{"compound": "cubic Ag3Bi4O12", "space_group": "Im-3, no. 204", "method": "r2SCAN", "K0 [GPa]": 130}
{"compound": "cubic Mn4Nb3Sb4Zr", "space_group": "P-43m, no. 215", "method": "PBEsol", "K0 [GPa]": 147}
{"compound": "monoclinic BaO8P2Ta", "space_group": "C2/m, no. 12", "method": "r2SCAN", "K0 [GPa]": 66}
{"compound": "orthorhombic BaGeSi3Sr", "space_group": "Pnma, no. 62", "method": "r2SCAN", "K0 [GPa]": 38}
{"compound": "monoclinic B5Ir6Y", "space_group": "C2/m, no. 12", "method": "r2SCAN", "K0 [GPa]": 240}
{"compound": "Be2Si2C3", "space_group": "I-4m2", "method": "r2SCAN+rVV10", "K0 [GPa]": 222}
{"compound": "rhombohedral elemental bismuth", "method": "BLYP", "K0 [GPa]": 14, "experiment": "bulk modulus = 32.5 GPa (trigonal, single crystal, 300 K, Reuss value derived from single-crystal elastic constants)"}
{"compound": "orthorhombic titanium(III) orthophosphate (TiPO4)", "space_group": "Cmcm, no. 63", "method": "PBEsol", "K0 [GPa]": 121, "experiment": "bulk modulus = 72 GPa (single crystal, room-temperature X-ray diffraction under pressure)"}
{"compound": "rhombohedral Al8CaY3", "space_group": "R3m, no. 160", "method": "r2SCAN", "K0 [GPa]": 79}
{"compound": "tetragonal AgAl4Ga2La", "space_group": "P4/mmm, no. 123", "method": "r2SCAN", "K0 [GPa]": 82}
{"compound": "rhombohedral Ag4Sb2Sr", "space_group": "R-3m, no. 166", "method": "r2SCAN+rVV10", "K0 [GPa]": 62}
{"compound": "Ti2Co3Zn", "space_group": "P4/mmm", "method": "r2SCAN", "K0 [GPa]": 158}
{"compound": "tetragonal Ga3IrPt", "space_group": "P-4c2, no. 116", "method": "r2SCAN", "K0 [GPa]": 154}
{"compound": "cubic AlCoMn2", "space_group": "F-43m, no. 216", "method": "r2SCAN", "K0 [GPa]": 106}
{"compound": "orthorhombic Al4OSi6Sr10", "space_group": "Immm, no. 71", "method": "r2SCAN", "K0 [GPa]": 44}
{"compound": "Ti3SbS8", "space_group": "R-3m", "method": "r2SCAN+rVV10", "K0 [GPa]": 38}